Calculated properties

compound & symmetry & system & functional & remark & result & observed \\
\hline
Al2 Ge1 O7 Sr2 & P2₁ & - & DFT (r2SCAN) & - & formation energy per atom -3.02 eV atom⁻¹ & - \\
Ba2 Pt1 & R3̄m & - & r2SCAN+rVV10 & - & bare intraband plasma frequency ħω_p 2.62 eV; energy of the lowest plasmon mode 6.58 eV; −ε_1/ε_2 at 633 nm 0.21; solar absorptance α_s (opaque) 56 %; light transmittance τ_v of a 10 nm layer 54 %; hyperbolic bandwidth 0.00 eV & - \\
gamma-TiAl & P4/mmm & - & hybrid DFT (HSE06) & - & min. optical phonon freq. at Γ (imag. as negative) 277.3 cm-1 & - \\
Al1 Au1 Ca1 & P6̄2m & on the lattice of CaCuAl & r2SCAN+SOC & - & N(E) within ~0.2 eV of E_F 0.490 states/eV per atom & - \\
ZnIn2SeS3 & P1 & - & r2SCAN and r2SCAN+rVV10 & - & max. EO coefficient r_ij 4.49 pm/V; (n³r)_max 64.8 pm/V; maximum electro-optic figure of merit n³r/ε (ε along the field) 6.80 pm/V & - \\
Br2 F2 Pb1 Tl2 & I4/mmm & - & r2SCAN+rVV10 & - & effective mass of electrons 0.61 mₑ & - \\
YMn4Ga4Al4 & I4/mmm & - & DFT (r2SCAN) & - & real part of the dielectric constant at a wavelength of 633 nm 1.5; imaginary part of the dielectric constant at a wavelength of 633 nm 15 & - \\
hafnon (HfSiO₄) & - & B_Si-Al_Si & PBE0 & Al_Si–B_Si can rearrange into a lower defect & binding energy (positive if bound) for Al_Si[−] + B_Si[+] -> (Al_Si–B_Si)[0] 0.71 eV; binding energy (positive if bound) for Al_Si[−] + B_Si[0] -> (Al_Si–B_Si)[−] 0.03 eV; binding energy (positive if bound) for Al_Si[−] + B_Si[−] -> (Al_Si–B_Si)[2−] -0.26 eV & - \\
Ac1 N5 Pa2 Zn1 & I4/mcm & - & DFT (r2SCAN) & - & mean atoms-in-molecules (AIM) basin volume for Zn 10.4 Å3; mean atoms-in-molecules (AIM) basin volume for Ac 20.9 Å3; mean atoms-in-molecules (AIM) basin volume for Pa 15.8 Å3; mean atoms-in-molecules (AIM) basin volume for N 12.8 Å3 & - \\
Co2MnGa & P4/mmm & - & DFT (r2SCAN) & - & Ga 4p electron count per atom (filled states) 2.6; DOS-weighted average of E − E_F over occupied Ga 4p states -3.90 eV & - \\
Al3 Ga1 N3 P1 & Amm2 & - & DFT-PBEsol & - & formation energy per atom -0.85 eV atom⁻¹ & - \\
Ca2ScPd2 & P4/mbm & - & DFT (r2SCAN) & - & shortest Pd–Pd distance 2.75 angstrom; shortest Sc–Pd bond length 2.81 angstrom; shortest Ca–Pd bond length 3.00 angstrom & - \\
Hf2 Ir2 La1 & I4/mmm & - & DFT (r2SCAN) & - & calculated SOC-corrected band gap 0.00 eV & - \\
ThCr2Si2-type SmCo₂P₂ & - & - & BEEF-vdW & - & calculated band-gap energy 0.00 eV & - \\
C₁₆H₁₀F₄O₂S₂ & C2/c & - & r2SCAN+rVV10 & - & C 2p electron count per atom (filled states) 2.6; occupied C 2p band center relative to the valence band maximum -5.13 eV; H 1s electron count per atom (filled states) 0.7; occupied H 1s band center relative to the valence band maximum -5.42 eV; O 2p electron count per atom (filled states) 4.6; occupied O 2p band center relative to the valence band maximum -3.28 eV & - \\
Cu2Zn3 & Fdd2 & - & DFT (r2SCAN) & - & spectral position of the reflectivity minimum 640 nm; R at the reflectance dip 66 % & - \\
O6 Pb1 Pt1 Ti1 & P3̄1c & - & r2SCAN shifted to the HSE06 gap & - & ordinary-ray index of refraction at a wavelength of 589 nm 3.39; refractive index for 589 nm light polarised parallel to the c-axis 3.32 & - \\
Ca1 Ge1 Ni4 P2 & P4/mmm & - & DFT-PBEsol & - & volume per atom 13.5 Å^3/atom & - \\
MoSi2-type HfPd₂ & - & - & DFT (r2SCAN) & - & crystal density 12.91 g/cm³; decomposition energy ΔE_d (compound minus competing phases) 8 meV per atom; E_coh 5.70 eV atom⁻¹; DOS at the Fermi level 0.58 per eV per atom & - \\
FePtGa & P63/mmc & - & DFT (r2SCAN) & - & calculated band-gap energy 0.00 eV & - \\
Ga2 O6 Sr3 & I4/mmm & Si_Ga & DD-RSH-CAM & - & charge-state transition level (+/0) referenced to the VBM 4.31 eV; donor ionization energy (+/0) 0.02 eV & - \\
Al7 N8 Y1 & Cm & O_N, site 4b at 0.03 0.27 0.2 & r2SCAN with HSE06 band edges & - & no. of unpaired electrons for defect charge +1 0.00; no. of unpaired electrons for defect charge 0 1; no. of unpaired electrons for defect charge -1 0.00 & - \\
MoAgZn2 & P4/mmm & - & PBEsol+DMFT & - & largest local d moment surviving at long times in the paramagnet 0.119 Bohr magnetons; instantaneous d-shell moment (maximum over sites) 1.733 Bohr magnetons; QP mass enhancement 1.091 & - \\
C1 N2 Ti3 & Immm & - & DFT (r2SCAN) & - & reflectance at 450 nm 29 %; reflectance at 550 nm 25 %; reflectance at 633 nm 29 %; reflectance at 650 nm 34 % & - \\
Bi1 Pt1 Se1 & P2₁3 & - & DFT (r2SCAN) & - & G 36 GPa; elastic modulus (E) 97 GPa & - \\
Ba1 Co1 O6 Os1 & P312 & - & r2SCAN+U & - & E_hull 27 meV per atom; crystal density 6.32 g/cm³; heat of formation with spin-orbit effects included -1.714 eV atom⁻¹ & - \\
Au2 Ba2 Sn1 & C2/c & - & DFT (r2SCAN) & - & real part of the dielectric constant at a wavelength of 633 nm -3.3; imaginary part of the dielectric constant at a wavelength of 633 nm 14 & - \\
As1 B6 P2 Sb3 & P3m1 & neutral V_Sb (site 2 of 3), 48-atom cell & r2SCANh & - & calculated largest energy gap near the Fermi level 0.830 eV; calculated energy separation between the highest filled and lowest empty states 0.830 eV; net spin magnetic moment per cell 1 Bohr magnetons; largest local magnetic moment (spin contribution) 0.325 Bohr magnetons & - \\
MnMo2O8 & P-1 & - & r2SCAN+U+rVV10 & - & effective mass of electrons 3.30 mₑ & - \\
rock-salt LiCl & Fm3̄m & on the r2SCAN structure & r2SCAN with independent particles and G0W0's gap & - & electronic dielectric constant 2.68 & electronic permittivity = 2.75 (optical) \\
rock-salt SnTe & Fm-3m & - & r2SCANh & - & calculated direct band gap 0.40 eV & band gap = 0.18 eV (rock salt) \\
Ca3SbAs & Pmmn & - & r2SCAN+rVV10 & - & valence-band separation E_v1 − E_v2 0.25 eV & - \\